First-principles data

At the r2SCAN meta-GGA level, tetragonal ScBi2O4Br [P4/mmm, tetragonal] shows a density of 7.65 g/cm³, an energy above competing phases of 30 meV/atom and a cohesive energy of 4.73 eV/atom.

According to GGA-PBEsol, CsRbBr2 [P-3m1] has a static dielectric constant of 6.

According to GGA-PBEsol, beta-AgI [P63mc] (remark: without LO-TO splitting) has a highest zone-center phonon of 124 cm⁻¹. When AgI (P63mc) is measured, the highest zone-centre phonon is 112 cm⁻¹ (nanostructure, Raman scattering).

According to revPBE, D022 Al3Ti has a density of states within about 0.2 eV of the Fermi level of 0.433 states/eV per atom and a mean Fermi velocity of 4.643 10⁵ m/s.